Measured properties

[experimental] H10C4NCl (Pnma, 64 atoms per cell, 200 K, diffraction): unit cell volume = 623.5 Å³, or 9.74 Å³ per atom
[experimental] CeMg (CsCl type, Pm-3m, Z = 1): unit cell volume = 59.36 Å³, or 29.68 Å³ per atom
[experimental] ZnO (zinc-blende, F-43m, 8 atoms per cell): unit cell volume = 89.31 Å³, or 11.16 Å³ per atom
[experimental] BaLi2Mg2Ge2 (R-3m, hexagonal axes, 21 atoms per cell, 298 K, diffraction): unit cell volume = 480.5 Å³, or 22.88 Å³ per atom
[experimental] PuSb (Fm-3m, 8 atoms per cell, diffraction): unit cell volume = 243.1 Å³, or 30.39 Å³ per atom
[experimental] CuZn (β, CsCl type, Pm-3m, 2 atoms per cell): unit cell volume = 25.62 Å³, or 12.81 Å³ per atom
[experimental] Rb2MnCl6 (Fm-3m, 36 atoms per cell, diffraction): unit cell volume = 952.2 Å³, or 26.45 Å³ per atom
[experimental] BaZnF4 (Cmc21, Z = 4, 150 K, diffraction): unit cell volume = 356 Å³, or 14.83 Å³ per atom
[experimental] TiGe2 (Fddd, Z = 8, powder XRD): unit cell volume = 380.7 Å³, or 15.86 Å³ per atom
[experimental] LaRu4P12 (filled skutterudite, Im-3, Z = 2, high-pressure synthesis): unit cell volume = 523.7 Å³, or 15.40 Å³ per atom
[experimental] PrOCl (PbFCl type, P4/nmm, 6 atoms per cell, 298 K): unit cell volume = 111.6 Å³, or 18.60 Å³ per atom
[experimental] Tb2Pd2Pb (P4/mbm, Z = 2, diffraction): unit cell volume = 221.5 Å³, or 22.15 Å³ per atom
[experimental] ZrV2 (Fd-3m, Z = 8, diffraction): unit cell volume = 410.2 Å³, or 17.09 Å³ per atom
[experimental] AuAl2 (Fm-3m, 12 atoms per cell, 4.2 K): unit cell volume = 214.7 Å³, or 17.89 Å³ per atom
[experimental] NbFeTe2 (Pmna, Z = 4, diffraction): unit cell volume = 358 Å³, or 22.38 Å³ per atom
[experimental] NpSe2O6 (P21/c, Z = 4, 296 K, diffraction): unit cell volume = 520.2 Å³, or 14.45 Å³ per atom
[experimental] Mo2TiAlC2 (P63/mmc, 12 atoms per cell, powder XRD): unit cell volume = 145.2 Å³, or 12.10 Å³ per atom
[experimental] Ba2YOsO6 (Fm-3m, 40 atoms per cell, 295 K, powder X-ray diffraction): unit cell volume = 583.4 Å³, or 14.59 Å³ per atom
[experimental] NaIO4 (scheelite, I41/a, Z = 4, 303 K, X-ray powder diffraction): unit cell volume = 340.9 Å³, or 14.20 Å³ per atom
[experimental] BePo (zincblende, F-43m, 8 atoms per cell, 298 K): unit cell volume = 199 Å³, or 24.87 Å³ per atom
[experimental] Mo (bcc, Im-3m, 2 atoms per cell, 293 K): unit cell volume = 31.16 Å³, or 15.58 Å³ per atom
[experimental] ZnSiAs2 (tetragonal, I-42d, Z = 4): unit cell volume = 341.2 Å³, or 21.32 Å³ per atom
[experimental] K2SrV4O12 (P4/nbm, 38 atoms per cell, diffraction): unit cell volume = 636.4 Å³, or 16.75 Å³ per atom
[experimental] La3Al (hexagonal, CdMg3 type, P63/mmc, 8 atoms per cell): unit cell volume = 246.7 Å³, or 30.84 Å³ per atom
[experimental] BaFe12O19 (M-type hexaferrite, P63/mmc, 64 atoms per cell): unit cell volume = 688.7 Å³, or 10.76 Å³ per atom
[experimental] TiS2 (P-3m1, Z = 1): unit cell volume = 57.26 Å³, or 19.09 Å³ per atom
[experimental] Ba10(ReO5)6Br2 (apatite, P63cm, 48 atoms per cell): unit cell volume = 811.4 Å³, or 16.90 Å³ per atom
[experimental] Ba3YIr2O9 (P63/mmc, 30 atoms per cell, diffraction): unit cell volume = 438.7 Å³, or 14.62 Å³ per atom
[experimental] NbSi2 (P6222, Z = 3): unit cell volume = 130.9 Å³, or 14.55 Å³ per atom
[experimental] AgAlS2 (I-42d, Z = 4): unit cell volume = 332.8 Å³, or 20.80 Å³ per atom
[experimental] C12H12Br2CdN2O2 (P-1, Z = 1, 296 K, diffraction): unit cell volume = 327.3 Å³, or 10.56 Å³ per atom
[experimental] SrTmCuS3 (Cmcm, 24 atoms per cell, 295 K, powder X-ray diffraction): unit cell volume = 511.3 Å³, or 21.31 Å³ per atom